DFT results

ZnV₃(P₂O₇)₂ (P2₁/c) / HSE06 / computed band-gap energy 2.61 eV
La2FeO5 (Pnma) / r2SCAN+U (remark: the magnetic order is undecided) / net magnetic moment μ 0.50 μ_B/atom
CaScNi₂Al₄ intermetallic (Amm2), Na on the Ca site, 1 of 4 replaced / r2SCAN+rVV10 / N(E) within ~0.4 eV of EF 0.452 states/eV per atom
Pd₂B (palladium boride) (P6₃/mmc) / LDA / volume 11.9 Å³ per atom; vs experiment: Pd2B (Pnnm): volume = 12.47 Å³/atom (diffraction)
BaInBi2 (C2/c) / r2SCAN+rVV10 / G-modulus 12.9 GPa / elastic modulus (E) 34.0 GPa / Poisson's ratio ν 0.32 / density 7.90 g cm⁻³ / modulus of hydrostatic compression 30.8 GPa / universal elastic anisotropy (AU) 1.6
Sc₆GeAs₂S₃ (C2/m) / r2SCAN / zz component of the Ge electric-field-gradient tensor in its principal axis system -0.68 ×10²¹ V/m² / EFG asymmetry (Ge) 0.66 / modulus of the germanium nuclear quadrupole coupling e²Qq/h 3.20 MHz / frequency of the uppermost Ge NQR line 0.514 MHz / zz component of the As electric-field-gradient tensor in its principal axis system 0.56 ×10²¹ V/m² / EFG asymmetry (As) 0.04
UIrGa₅ intermetallic (P4/mmm), +1% uniaxial strain parallel to [100] / r2SCAN (remark: without LO-TO splitting) / top zone-centre optical mode 246 cm-1
Pd₈Si₂Sb (C2/m) / r2SCAN / mean Bader effective charge QB of Pd -0.30 e / mean Bader effective charge QB of Si 0.93 e / mean Bader effective charge QB of Sb 0.55 e